formula & space group & method & result & observed \\
\hline
Li8HfO6 & R-3 & HSE06 hybrid DFT & calculated minimum direct band gap 7.43 eV; ρ_calc 4.18 g/cc; ΔE vs. competing phases 1 meV atom⁻¹ & - \\
CsBr3 & Pnma & HSE06 hybrid DFT & calculated minimum direct band gap 3.36 eV & - \\
TlYbS2 & R-3m & r2SCAN meta-GGA & calculated minimum direct band gap 0.37 eV & - \\
Ba2CaWO6 & Fm-3m & PBE0 & calculated minimum direct band gap 5.12 eV; ρ_calc 6.68 g/cc; ΔE vs. competing phases -63 meV atom⁻¹ & Ba2CaWO6 (I4/m): band gap 3.6 eV (powder, diffuse reflectance) \\
ScWO4 & P-1 & r2SCANh & calculated minimum direct band gap 1.98 eV; ρ_calc 7.11 g/cc & - \\
K5Ti3O6F5 & P21 & HSE06 hybrid DFT & calculated minimum direct band gap 2.80 eV & - \\
SrMgF4 & Cmc21 & r2SCAN0 & calculated minimum direct band gap 10.50 eV; ρ_calc 3.98 g/cc; ΔE vs. competing phases 18 meV atom⁻¹ & SrMgF4 (Cmcm): density 3.9 g/cm³ (X-ray density, X-ray powder diffraction) \\
CsHgSbTe3 & Cc & HSE06 hybrid DFT & calculated minimum direct band gap 1.07 eV & - \\
LuBiF6 & Fm-3m & HSE06 hybrid DFT & calculated minimum direct band gap 6.78 eV & - \\
NbTe2I2 & P-1 & HSE06 hybrid DFT & calculated minimum direct band gap 1.19 eV & - \\
Cs3BiCl6 & P21/c & DFT (PBE) & calculated minimum direct band gap 4.12 eV & - \\
β-Lu2Si2O7 & - & HSE06 hybrid DFT & calculated minimum direct band gap 6.54 eV & optical gap 7.15 eV (10 K, exciton peak in synchrotron VUV luminescence excitation) \\
α-AgSbS2 & C2/c & HSE06 hybrid DFT & calculated minimum direct band gap 2.28 eV & band gap 1.7 eV (miargyrite) \\
NaBeAlF6 & F-43m & r2SCAN meta-GGA & calculated minimum direct band gap 8.64 eV & - \\
LuBi2O4Cl & P4/mmm & HSE06 hybrid DFT & calculated minimum direct band gap 2.84 eV; ρ_calc 8.74 g/cc & - \\
SbSBr & Pnma & HSE06 hybrid DFT & calculated minimum direct band gap 2.54 eV & band gap 2.22 eV (SbSI type) \\